Simulation summary

Ca2RuO4 (space group Cmce) by DFT-r2SCAN => a 12.52 Å, b 5.287 Å, unit cell dimension c 5.289 Å, calculated density 4.654 g cm⁻³, mean nearest-neighbor separation 2.069 Å, distance from oxygen to the closest atom in its first coordination shell 1.934 Å
Ba3P3O10Cl (space group Pca2_1) by DFT-PBE => a 14.467 Å, b 5.661 Å, unit cell dimension c 14.388 Å; vs measured: a = 14.277, b = 5.597, c = 14.159 Å (293 K, diffraction, on the paper's own axes)